Formula	Symmetry	Case	Method	Result	experimental value
triclinic C18H13Cl2N3OS	P-1	-	r²SCAN+rVV10	valence-band separation Ev1 − Ev2 0.18 eV	-
monoclinic In2SnO5	C2/c	NM calculation	r²SCAN	V/N 12.9 Å³ per atom	-
tetragonal CuFeO	P4/nmm	-	r²SCAN	largest sphere-integrated spin magnetic moment 3.49 μB	-
LiBaErS3	Cmcm	-	r²SCAN shifted to the HSE06 gap	real part of the refractive index for E ∥ a at 589 nm 2.39; real part of the refractive index for E ∥ b at 589 nm 2.32; RI at 589 nm (along c) 2.34	-
trigonal KPbVBr6	P-31c	-	r²SCAN+U+rVV10	width of the fully spin-polarized energy window below the VBM 0.38 eV; E_CBM(opposite spin) − E_CBM 1.31 eV	-
TaPd3Zn2	P4/mmm	-	r²SCAN	volume-normalized absorption cross section of a small nanosphere in water (400–700 nm) 18 μm²/μm³; volume-normalized absorption cross section of a small nanosphere in water (700–1350 nm) 4.9 μm²/μm³	-
fergusonite LuNbO4	C2/c	-	r²SCAN	absolute value of eQV_zz/h at the niobium nucleus 76.4 MHz; highest Nb NQR frequency 12.3 MHz	-
orthorhombic Sr2ZnCuO4	Amm2	-	GGA-PBEsol	average DOS within approximately ±0.4 eV of the Fermi level 0.449 states/eV per atom; spin polarization P close to the Fermi level -35.04 %; highest zone-center phonon frequency of the computed cell 597.4 1/cm; maximum spin magnetic moment on a single atom 0.492 μB; mixing energy relative to SrZnO2 and SrCuO2 in the Cmcm structure 25.57 meV per atom	-
orthorhombic indium niobate	Pnc2	positive charge carriers (holes)	HSE06 + SOC	thermoelectric power (TEP) at 600 K with doping of 1e+18 per cubic centimetre 757 μV/K; thermoelectric power (TEP) at 600 K with doping of 1e+19 per cubic centimetre 558 μV/K; thermoelectric power (TEP) at 600 K with doping of 1e+20 per cubic centimetre 361 μV/K; thermoelectric power (TEP) at 600 K with doping of 1e+21 per cubic centimetre 174 μV/K	-
orthorhombic SrRu2Sn3	Cmcm	-	r²SCAN	imaginary dielectric function ε2 (interband only) at 3 eV 9.3; imaginary dielectric function ε2 (interband only) at 5 eV 11	-
rhombohedral cadmium(II) iodide	R-3m	-	HSE06+D3(BJ)	V/N 34.1 Å³ per atom	CdI2 (P3m1): volume = 35.47 Å³/atom (diffraction)
orthorhombic LiU3O8	Amm2	for T = 300 K	r²SCAN+U	κph 5.9 W m⁻¹ K⁻¹; isotopically pure lattice thermal conductivity 5.9 W m⁻¹ K⁻¹; κ_lat (grain size 100 nm) 4.3 W m⁻¹ K⁻¹; phononic thermal diffusivity 2.5 mm²/s; volumetric heat capacity at constant volume 2.37 MJ/(m³ K); Cv-weighted anharmonic phonon linewidth as % of frequency 3.1	-
trirutile Ta2VO6(110) surface	-	terminated by 2 O over O, from the bulk band edges	r²SCAN+U	surface ionisation energy 5.28 eV	-
hexagonal Nb3C2As	P63/mmc	-	r²SCAN	reflectivity for light of wavelength 450 nm 55 %; reflectivity for light of wavelength 550 nm 64 %; reflectivity for light of wavelength 633 nm 65 %; reflectivity for light of wavelength 650 nm 64 %	-
Rb2K2OAt2	I4/mmm	-	r²SCAN+rVV10	V/N 37.5 Å³ per atom	-
hexagonal yttrium orthoferrite	P63/mmc	-	r²SCAN+U	ΔHf -2.83 eV atom⁻¹	-